* Cs13Nb2In6As10 [P-1]: r2SCAN+rVV10 shifted to the HSE06 gap computed onset above band gap 0.30 eV, onset of direct absorption at 10 per μm 1.84 eV, direct absorption at 589 nm 11 per μm, efficiency of an ideal solar cell 0.5 μm thick by direct absorption 9.2 %
* Rb2NbVO2I8 [P-1]: rev-vdW-DF2 volume 32.2 Å³ per atom
* Ag3SeO3F3 [R3]: r2SCAN + SOC (remark: The undoped crystal's own electrons and holes change the coefficient by 10 μV/K or more up to 10²¹ per cm³ at 300 K, up to 10²¹ at 600 K and up to 10²¹ at 900 K, and the second set's often at heavier doping and lower temperature too. Those values, of which some even have their sign reversed, hang on the overlap, and on giving electrons and holes the same relaxation time. r2SCAN can close a real gap. HSE06 gives these bands a gap of 0.95 eV; The holes are so heavy that they may hop rather than move in bands, which the calculation assumes) undoped carriers of each sign (300 K) 7.2e+19 per cm³, undoped carriers of each sign (600 K) 1.5e+20 per cm³, undoped carriers of each sign (900 K) 2.5e+20 per cm³
* Y3Au4Al2 [Amm2]: DFT-r2SCAN absorption of a small sphere in water (400 to 700 nm) 19 μm²/μm³, absorption of a small sphere in water (700 to 1350 nm) 6.2 μm²/μm³
* LaPt3Sn [P4mm]: DFT-r2SCAN unscreened plasma energy of free electrons 4.16 eV, least unscreened plasma energy over polarisations 4.09 eV, lowest plasmon 12.17 eV, plasmonic quality −ε1/ε2 at 633 nm 0.06, sunlight absorbed by an opaque piece 44 %, daylight through a 10 nm film 24 %
* Rh3As2 [P-3m1]: DFT-r2SCAN (remark: doubtful: the cell is unstable against strain in DFT) elastic constant C11 159.4 GPa, elastic constant C12 268.3 GPa, elastic constant C13 139.2 GPa, elastic constant C33 192.8 GPa, elastic constant C44 -67.45 GPa
* FeCrO3 [R-3]: DFT-HSE06 computed band gap 2.75 eV [measured: FeCrO3 (alloy, R-3c): band gap 1.67 eV (diffuse reflectance at room temperature)]
* Co4NiIr3 [C2/m]: DFT-r2SCAN energy of formation 0.06 eV per atom